Computed values

Compound & Symmetry & System & Theory & Remark & Result & measured \\
\hline
InZr$_2$C MAX phase & - & - & HSE06+SOC & - & a-axis Seebeck coefficient α$_a$ (undoped, T = 300 K) 0 μV/K; a-axis Seebeck coefficient α$_a$ (undoped, T = 600 K) 3 μV/K; undoped c-axis Seebeck coefficient at 600 K -13 μV/K; undoped c-axis Seebeck coefficient at 900 K -12 μV/K & - \\
amorphous Hf$_{0.1818}$Si$_{0.1818}$N$_{0.1818}$O$_{0.4545}$ & - & Ti dopant on a Hf site, site-averaged & HSE & this method failed its lab check in oxides; a learned potential made the glass & trap level E$_t$ − E$_v$ (+/0) 0.55 eV; trap depth E$_c$ − E$_t$ (+/0) 3.84 eV; trap level E$_t$ − E$_v$ (0/-) 2.78 eV; trap depth E$_c$ − E$_t$ (0/-) 1.60 eV; trap level E$_t$ − E$_v$ (-/2-) 4.04 eV; trap depth E$_c$ − E$_t$ (-/2-) 0.34 eV & - \\
AlZnPt$_2$ & P4/mmm, #123 & - & r²SCAN & - & density of states at the Fermi level 0.22 per eV per atom & - \\
AgPdHf$_4$ & P4/mmm, #123 & - & r²SCAN+rVV10 & - & average volume per atom 19.6 Å3/atom & - \\
Zn$_3$Cu$_2$Pt & P$\bar{3}$m1, #164 & - & r²SCAN & - & computed VBM–CBM gap 0.00 eV & - \\
orthorhombic PbSrO$_3$ & Pnma, #62 & - & r²SCAN & - & ΔH$_f$ -1.91 eV per atom & formation enthalpy = -1.968 eV/atom (powder, 298.15 K, isoperibol solution calorimetry in 6M HCl) \\
MnCoLa$_2$O$_6$ & R$\bar{3}$, #148 & - & r²SCAN+U shifted to the HSE06 gap & - & computed onset energy in excess of the band gap E$_g$ 0.58 eV; direct absorption edge (α = 10 μm⁻¹) 3.06 eV; direct-transition absorption coefficient α(589 nm) 0.00 per μm; η$_{max}$ of an ideal 0.5 μm thick solar cell (direct transitions only) 3.4 % & - \\
C-type Pr$_2$O$_3$ & - & - & r²SCAN & - & constant-volume specific heat (Cv, 298 K) 0.319 J g⁻¹ K⁻¹ & - \\
Cu$_3$NbS$_4$(110) with a Dy$_2$O$_3$(110) overlayer & - & - & r²SCAN+rVV10 & - & work of separation 1.30 J m-2; minimum atom–atom distance between film and substrate 1.84 angstrom; interface dipole -2.76 eV & - \\
EuRhP$_2$O$_8$ & C2/m, #12 & - & r²SCAN & - & local magnetic moment on Rh 0.14 μ_B & - \\
filled skutterudite Os$_4$CeP$_{12}$ & - & - & vdW-DF3-opt2 & - & average volume per atom 15.6 Å3/atom & - \\
C24H20AsI & I-4 & - & r²SCAN+rVV10 & - & hole eff. mass (ab plane) 22 m0 & - \\
Ni3CdB2 & C2/m & - & r²SCAN & - & average volume per atom 10.1 Å3/atom & - \\
La4SbAs2P & P2/m & - & r²SCAN+rVV10 & - & average volume per atom 30.3 Å3/atom & - \\
Sc$_2$Se$_2$S & C2/m, #12 & conduction electrons & r²SCAN+SOC & The undoped crystal's own electrons and holes change the coefficient by 10 μV/K or more up to 10¹⁸ per cm³ at 900 K, and the second set's often at heavier doping and lower temperature too. Those values hang on the gap, and on giving electrons and holes the same relaxation time. r2SCAN usually makes a gap too narrow. HSE06 gives these bands a gap of 1.41 eV & 300 K Seebeck coefficient when doped to 1e+18 carriers per cubic centimeter -520 μV/K; 300 K Seebeck coefficient when doped to 1e+19 carriers per cubic centimeter -324 μV/K; 300 K Seebeck coefficient when doped to 1e+20 carriers per cubic centimeter -148 μV/K; 300 K Seebeck coefficient when doped to 1e+21 carriers per cubic centimeter -34 μV/K & - \\
Ta2NiRh & Pmm2 & 3 + 3 superlattice & r²SCAN & - & ΔH$_f$ -0.29 eV per atom & - \\
Be$_2$Ti$_5$B$_8$ & P2/m, #10 & - & r²SCAN & - & ρ 4.25 g cm⁻³; energy relative to competing phases 29 meV per atom; E$_{coh}$ 6.27 eV per atom; density of states at the Fermi level 0.23 per eV per atom & - \\
ZnSrAs$_2$ & I4/mmm, #139 & - & r²SCAN & - & hyperbolic bandwidth 1.52 eV; absorptive part ε$_2$ of the interband dielectric function averaged from 800 to 2500 nm 5.5 & - \\
YGaS3 & Ama2 & - & r²SCAN+rVV10 & - & computed VBM–CBM gap 2.21 eV & - \\
OsHf$_2$H$_2$ & I4/mmm, #139 & - & r²SCAN & - & nearest-neighbour Hf–H distance 2.08 angstrom; nearest-neighbour Hf–Os distance 2.80 angstrom & - \\
RhAuSr$_2$O$_6$ & C2/m, #12 & - & PBEsol+U & - & electronic contribution to the dielectric constant 9.58; lattice contribution to the static dielectric constant 8.48; index of refraction 3.09; birefringence Δn 0.726; electronic zero-frequency reflectivity R(0) 0.262; α$_e$ 24.0 Å³ per formula unit & - \\
SrZrF6 & Cmme & Cr on Zr's site & r²SCAN with HSE06 band edges & - & trap level E$_t$ − E$_v$ (-/2-) 6.75 eV; trap depth E$_c$ − E$_t$ (-/2-) 1.97 eV & - \\
Sc$_2$SrSe$_4$ & Pnma, #62 & - & r²SCAN+rVV10 & - & ⟨q$_{Bader}$⟩(Sr) 1.51 e; ⟨q$_{Bader}$⟩(Sc) 1.82 e; ⟨q$_{Bader}$⟩(Se) -1.29 e & - \\
L12 In$_3$U & - & - & r²SCAN & - & bulk modulus 69 GPa & - \\
MoInBaF$_6$ & P$\bar{3}$, #147 & - & r²SCAN+U & - & principal EFG component V$_{zz}$ at the Ba site 6.66 ×10²¹ V/m²; EFG asymmetry (Ba) 0.00; Ba NQCC (absolute value) 38.0 MHz; highest NQR transition frequency for Ba 19.0 MHz; principal EFG component V$_{zz}$ at the Mo site 2.89 ×10²¹ V/m²; EFG asymmetry (Mo) 0.00 & - \\
CuNi$_4$Y$_2$As$_3$ & P$\bar{4}$m2, #115 & - & r²SCAN & - & stiffness matrix element C$_{11}$ 220 GPa; stiffness matrix element C$_{12}$ 70.7 GPa; stiffness matrix element C$_{13}$ 122 GPa; stiffness matrix element C$_{33}$ 196 GPa; stiffness matrix element C$_{44}$ 58.1 GPa; stiffness matrix element C$_{66}$ 36.3 GPa & - \\
monoclinic GeP & - & free holes & HSE06+SOC & - & 300 K Seebeck coefficient when doped to 1e+18 carriers per cubic centimeter 461 μV/K; 300 K Seebeck coefficient when doped to 1e+19 carriers per cubic centimeter 268 μV/K; 300 K Seebeck coefficient when doped to 1e+20 carriers per cubic centimeter 109 μV/K; 300 K Seebeck coefficient when doped to 1e+21 carriers per cubic centimeter 16 μV/K & - \\
Fm-3m SrO(100) on R-3m Bi2GeTe4(0001) & - & - & r²SCAN+rVV10 with HSE06 band edges & - & ΔE$_c$ (SrO relative to Bi$_2$GeTe$_4$) 4.13 eV & - \\
WOCl$_4$ & I4, #79 & - & r²SCAN+rVV10 & - & 5d-projected electron count per W site in the occupied bands 3.5; centroid of the occupied W 5d PDOS (E$_{VBM}$ = 0) -3.84 eV; 2p-projected electron count per O site in the occupied bands 4.6; centroid of the occupied O 2p PDOS (E$_{VBM}$ = 0) -3.82 eV; 3p-projected electron count per Cl site in the occupied bands 5.2; centroid of the occupied Cl 3p PDOS (E$_{VBM}$ = 0) -1.56 eV & - \\
MnSiB$_2$O$_6$ & R$\bar{3}$, #148 & - & r²SCAN+U & - & bulk modulus 180 GPa & - \\
melilite-type MgBa$_2$Si$_2$O$_7$ & - & - & r²SCAN & - & Ba-projected ⟨ω$_{ph}$⟩ 106 cm⁻¹; Mg-projected ⟨ω$_{ph}$⟩ 349 cm⁻¹; Si-projected ⟨ω$_{ph}$⟩ 583 cm⁻¹; O-projected ⟨ω$_{ph}$⟩ 467 cm⁻¹ & - \\
Na$_2$Pb$_2$C$_3$O$_9$ & Amm2, #38 & - & r²SCAN & - & energy above hull (E$_{hull}$) 1 meV per atom; E$_{coh}$ 5.15 eV per atom; ρ 4.72 g cm⁻³; formation energy per atom including spin-orbit coupling -1.592 eV per atom & - \\